First-principles data

chalcopyrite AgFeSe2 (space group I-42d) by r²SCAN+rVV10 → magnetic moment 0.00 μB/atom
orthorhombic BaO6SrZr2 (space group Pmm2) by PBE → bulk modulus 141 GPa
rhombohedral CMoV (space group R3m) by WC (remark: doubtful: it includes the strain energy of another functional's geometry) → formation energy -0.28 eV/atom
fluorite CdF2 (space group Fm-3m) by PBEsol → lowest optical phonon at the zone centre (negative if imaginary) 218.0 cm⁻¹, mean lattice thermal conductivity at 300 K 3.783 W/(m K), mean lattice thermal conductivity at 300 K with a single isotope of each element 3.792 W/(m K) [experiment: thermal conductivity = 4.4 W/(m K) (300 K, steady-state longitudinal heat flow)]
RbSnSiH (space group P3m1), temperature: 300, bands: hse06, carriers: electrons, doping: 19 by perturbation theory (r²SCAN) → electronic permittivity, as AMSET was given it 8.4
bismite (Bi2O3) by HSE06 → computed band gap 3.26 eV [experiment: band gap = 2.8 eV (approximate)]
monoclinic Al2O8PV (space group C2) by PBE0 → magnetic moment 0.00 μB/atom
CoMnF8 (space group C2/m) by r²SCAN+U → largest atomic moment 2.37 μB, magnetisation 0.40 T
wadeite-type K2O9Si4 by r²SCAN → volume 12.0 Å³/atom [experiment: volume = 12.00 Å³/atom (diffraction)]
GaSbTe3, 2D form by PBE → formation energy -0.12 eV/atom
tetragonal Hg2Nb2O7 (space group I41md) by r²SCAN → magnetic moment 0.00 μB/atom
α-N2SZr2, biaxial ε∥ = -1.5%, (0001) plane by LDA → computed smallest direct gap 1.658 eV